Calculated properties

Task: estimate the r2SCAN+D3(BJ) result for a free-standing 2D crystal of hexagonal In2TeSe (space group P6_3mc) (1L).
Answer: cleavage energy Ecl 0.25 J/m²

In experiments on Ga2O3 (corundum, R-3c), the highest zone-centre phonon is 686.7 cm⁻¹ (film, Raman scattering).
Q: What does DFT (r2SCAN) give for α-Ga2O3 (space group R-3c) (remark: without LO-TO splitting)?
A: The highest Γ-point phonon frequency is 700 1/cm.

Q: What does DFT (r2SCAN) give for orthorhombic NiSr2H2O2 (space group Fmmm)?
A: The ρ is 4.20 g cm⁻³, the energy above the convex hull of competing phases is 170 meV per atom and the atomisation energy per atom is 4.22 eV atom⁻¹.

Q: What does r2SCAN+rVV10 give for triclinic Ra2P2S6 (space group P-1)?
A: The magnetization M is 0.00 μB per atom.

Task: estimate the MACE-MPA-0 (machine-learned potential) result for the (11-20) surface of NaYO2 (space group R-3m) (3.4 Å film).
Answer: specific surface energy 1.15 J/m²

Task: estimate the DFT (PBEsol) result for trigonal Al3N2P (space group P3m1).
Answer: density of states within about 0.2 eV of the Fermi energy 0.124 states/eV per atom, GH 54.74 GPa, Young's modulus E in the Hill approximation 143.8 GPa, elastic stiffness coefficient c11 193.6 GPa, elastic stiffness coefficient c12 65.01 GPa and elastic stiffness coefficient c13 92.58 GPa

Q: What does r2SCAN+rVV10 give for orthorhombic sodium barium arsenide (NaBaAs) (space group Pnma)?
A: The ρ is 4.40 g cm⁻³ and the atomisation energy per atom is 3.22 eV atom⁻¹.

Q: What does a learned potential, quasi-harmonic to first order, on a structure that the potential relaxed and DFT didn't give for Cr2Li3Na3F12 garnet?
A: The average linear thermal expansion coefficient at 300 K (machine-learning potential) is 26.8 10⁻⁶/K, the average Grüneisen parameter at 300 K from a machine-learning potential is 1.27, the thermal pressure coefficient at 300 K from a machine-learning potential is 3.70 MPa/K, the αa(300 K) from a machine-learned interatomic potential is 26.8 10⁻⁶/K, the coefficient of thermal expansion in the b direction at 300 K calculated with a machine learning interatomic potential is 26.8 10⁻⁶/K and the MLIP-predicted c-axis CTE at 300 K is 26.8 10⁻⁶/K.